Experiments find that La (Fm-3m, 4 atoms per cell, diffraction) has a unit cell volume of 148.1 Å³.
Experiment gives Ta2O5 (Pmmm, Z = 1, diffraction) a unit cell volume of 89.09 Å³.
Experiment gives CrO2 (tetragonal, P42/mnm, Z = 2) a unit cell volume of 57.06 Å³.
Experiments find that GeO2 (argutite (tetragonal), P42/mnm, Z = 2) has a unit cell volume of 55.09 Å³.
Experiment gives P4S3I2 (Pnma, Z = 4, diffraction) a unit cell volume of 1023 Å³.
Experiment gives Mg2Sn (antifluorite, Fm-3m, 12 atoms per cell, 298 K) a unit cell volume of 309.6 Å³.
Experiment gives Ba2FeReO6 (cubic double perovskite, Fm-3m, Z = 4) a unit cell volume of 521.7 Å³.
Experiments find that Ta (beta-Ta, tetragonal sigma-phase type, P-421m, 30 atoms per cell, single crystal, 293 K, single-crystal XRD) has a unit cell volume of 552.3 Å³.
Experiment gives C6H3N2 (P21/c, 44 atoms per cell, 150 K, diffraction) a unit cell volume of 496.7 Å³.
Experiment gives HoCuW2O8 (P2/c, Z = 2, diffraction) a unit cell volume of 292.1 Å³.
Experiment gives TbAs (Fm-3m, Z = 4) a unit cell volume of 197.5 Å³.
Experiments find that EuAgMg (Pnma, 12 atoms per cell, X-ray diffraction) has a unit cell volume of 323.5 Å³.
Experiments find that Mo6S8 (α, R-3, hexagonal axes, Z = 3) has a unit cell volume of 797.5 Å³.
Experiment gives TcBr4 (Pbca, Z = 8, single crystal, single-crystal X-ray diffraction) a unit cell volume of 1135 Å³.
Experiments find that CuC2N4H8Cl2 (C2/c, Z = 8, 298 K, diffraction) has a unit cell volume of 1586 Å³.
Experiment gives ZrP2O7 (cubic pyrophosphate, Pa-3, Z = 4, powder XRD) a unit cell volume of 559.7 Å³.
Experiments find that K2C5O9N8 (P-1, Z = 2, 293 K, diffraction) has a unit cell volume of 611.8 Å³.
Experiment gives LiMn2O4 (Fd-3m, 56 atoms per cell, 295 K, diffraction) a unit cell volume of 560.3 Å³.
Experiments find that RuTe2 (C2 (pyrite type), Pa-3, 12 atoms per cell, diffraction) has a unit cell volume of 258.5 Å³.
Experiment gives Ce2Zn5Sn (Cmcm, 32 atoms per cell, 200 K, diffraction) a unit cell volume of 682.3 Å³.
Experiment gives ZrV2 (MgZn2 type (C14), P63/mmc, 12 atoms per cell) a unit cell volume of 209.9 Å³.
Experiments find that Ta2CrB2 (P4/mbm, 10 atoms per cell, powder, experimental cell quoted from ICSD 613557) has a unit cell volume of 112.7 Å³.
Experiments find that BaMnO3 (15R rhombohedral, R-3m, hexagonal axes, 75 atoms per cell, 300 K, hexagonal setting, X-ray powder diffraction) has a unit cell volume of 993.5 Å³.
Experiments find that HfBe2 (AlB2 type, P6/mmm, Z = 1, X-ray diffraction) has a unit cell volume of 39.2 Å³.